First-principles data

r²SCAN run on Ge2O3F2 (space group P-1), (110) surface, ending in O over F (out of GeF), half a plane of F, Ge (out of GeF), Ge, O and O finished: outward displacement of the outermost O atoms relative to the slab centre = -1.18 angstrom
r²SCAN run on DyVO4 (dysprosium vanadate) (space group I4_1/a) (remark: with a line 89% as strong at 376 cm⁻¹) finished: position of the strongest Raman peak between 120 and 400 cm⁻¹ = 353 1/cm
r2SCAN+U+rVV10 run on CsGe2VBr8 (space group P-3) finished: energy above the hull (EAH) = 54 meV per atom, density = 4.32 g/cm^3
the study of a defect (r2SCAN+rVV10, against HSE06's band edges) run on Li3AlSb2 (space group Cmce), H interstitial (H_i) finished: defect formation energy at mid-gap under the most favorable growth conditions = 1.63 eV
PET-OMat-S (machine-learned potential) run on Ga2AlP3 (space group Cmc21) finished: average lattice thermal conductivity at 300 K = 44.11 W/(m·K), average lattice thermal conductivity of the isotopically pure crystal at 300 K = 44.88 W/(m·K)
SevenNet-0 (machine-learned potential) run on beta-RbCuC2 finished: E_form = 0.2 eV per atom
r²SCAN run on ScHf2Rh3 (space group P4/mmm) finished: NN Hf–Rh separation = 2.77 angstrom, NN Sc–Rh separation = 2.84 angstrom
BLYP run on Cr2SiMoC4 (space group P3m1) (remark: doubtful: it includes the strain energy of another functional's geometry) finished: E_form = 0.2 eV per atom
r2SCAN+rVV10 run on KNaCe2Se4 (space group P2/m) finished: normalized first moment of the occupied Se 4p projected density of states about the VBM = -2.76 eV
r²SCAN run on Pd5Pt2Cu (space group Immm) finished: elastic modulus c11 = 312 GPa, elastic modulus c12 = 135 GPa, elastic modulus c13 = 178 GPa, elastic modulus c22 = 287 GPa, elastic modulus c23 = 187 GPa, elastic modulus c33 = 255 GPa
r²SCAN run on SrCu4As2 (space group R-3m) finished: NN Cu–As separation = 2.43 angstrom, NN Sr–As separation = 3.14 angstrom
MACE-MPA-0 (machine-learned potential) run on Ag5Al (space group C2/m) finished: average volume per atom = 17 Å³/atom
r²SCAN run on TaRe3Be8 (space group P3m1) finished: density of states at the Fermi energy including spin-orbit interaction = 0.23 per eV per atom
HSE06 run on Ag2CdGeTeSe3 (space group Cm), (111) facet, Se-terminated, with Ge, Se and Ag beneath, from the bulk band edges finished: surface electron affinity (EA) = 4.9 eV
r2SCAN+U run on Tl3NpI2Br6 (space group C2/m) finished: NN Np–Br separation = 2.77 angstrom, NN Tl–I separation = 3.03 angstrom, NN Tl–Br separation = 3.25 angstrom
r²SCAN run on BaPd2Sb2 (space group P4/nmm), (001) facet, Pd-terminated, with 2 Sb beneath and, on the other side, Ba-terminated, with Sb beneath finished: averaged surface energy E_surf = 0.85 J/m², half the trace of the mean surface stress tensor (tensile positive) = 0.1 N/m
r²SCAN run on Ti5Ge2Bi (space group Fmmm), Zn-on-Ge substitution (Zn_Ge), 1 out of 8 finished: DOS near E_F (about ±0.4 eV) = 1.005 states/eV per atom
HSE06 run on In3N2P (space group P3m1), under uniaxial strain of +2% in the [11-20] direction finished: calculated VBM–CBM gap = 0.0 eV
GGA-PBEsol run on RhCoP (space group F-43m) finished: lowest zone-center optical phonon frequency (negative if imaginary) = 271.6 1/cm
r2SCAN+rVV10 with HSE06 band edges run on MgCdTe2 (space group P-4m2), Pr on Cd's site, in the growth that favours it most (remark: further charges may be stable) finished: formation energy ΔE_f with the Fermi level at the center of the bandgap = 1.22 eV
r2SCAN with HSE06 band edges run on GaN(0001) contacted by MgIr2 (remark: this method failed its lab check) finished: Schottky barrier to the conduction band = 0.00 eV, Schottky barrier to the valence band = 3.16 eV
r²SCAN run on CaAuSi3 (space group I4mm) finished: density = 5.77 g/cm^3, decomposition energy (negative if stable) = 114 meV per atom, atomization energy per atom = 4.23 eV per atom, electronic DOS g(E_F) = 0.25 per eV per atom
MACE-MPA-0 (machine-learned potential) run on TiCoPtGa (space group R3m), Al substituting for Ga, 1 in 8 finished: ΔE_sub = -0.6 eV
HSE06 run on NiAs-type magnesium telluride (space group P6_3/mmc) finished: calculated E_g^dir = 2.82 eV [measured: MgTe (F-43m): band gap 3.5 eV (quoted in the Experimental column of Table 1)]